trigonal Ca3Au2Hg2Sb4 in P-3m1 was studied in HSE06, where its calculated band gap equals 0.00 eV. orthorhombic Ti5VIr6 in Immm was studied in r2SCAN, where its D(E_F) with spin-orbit interaction equals 0.43 per eV per atom and its binding energy per atom relative to free atoms (SOC included) equals 6.43 eV/atom. triclinic C20H16Br2 in P-1 (-1.5% biaxial strain in the (001) plane) was studied in r2SCAN+rVV10, where its atomic volume equals 9.9 Å³ per atom. Experiment gives unstrained C20H16Br2 (P-1) a volume of 10.60 Å³/atom (133 K, diffraction). orthorhombic Ca2RuO4 in Pbca was studied in r2SCAN, where its second-order elastic constant C44 equals 58.4 GPa, its second-order elastic constant C55 equals 67.8 GPa and its second-order elastic constant C66 equals 79.6 GPa. Within r2SCAN, hexagonal NbN in P-62m is found to have a B_0 of 300 GPa. Experimentally, NbN (hexagonal epsilon, P63/mmc) has a bulk modulus of 373 GPa (ceramic, 300 K, ultrasonic measurements). Ba6Si2O in P21/c was studied in r2SCAN, where its ratio of bulk modulus to shear modulus equals 1.87, its longitudinal elastic wave velocity (v_l) equals 2.97 km s⁻¹, its speed of sound (transverse waves) equals 1.66 km s⁻¹, its average sound velocity equals 1.84 km s⁻¹, its Debye temperature equals 164 K and its minimal lattice thermal conductivity (k_min) equals 0.31 W/(m K). Within r2SCAN+U, orthorhombic Na5MnO4 in Pmn21 is found to have an average manganese spin moment with its induced spin polarisation included of 4 Bohr magnetons. Electrons in NaZnSiO3(OH) in P212121 was studied in r2SCAN + spin-orbit coupling, where its thermopower at 900 K for a doping level of 1e+18 cm⁻³ equals -535 μV K⁻¹, its thermopower at 900 K for a doping level of 1e+19 cm⁻³ equals -339 μV K⁻¹ and its thermopower at 900 K for a doping level of 1e+20 cm⁻³ equals -157 μV K⁻¹.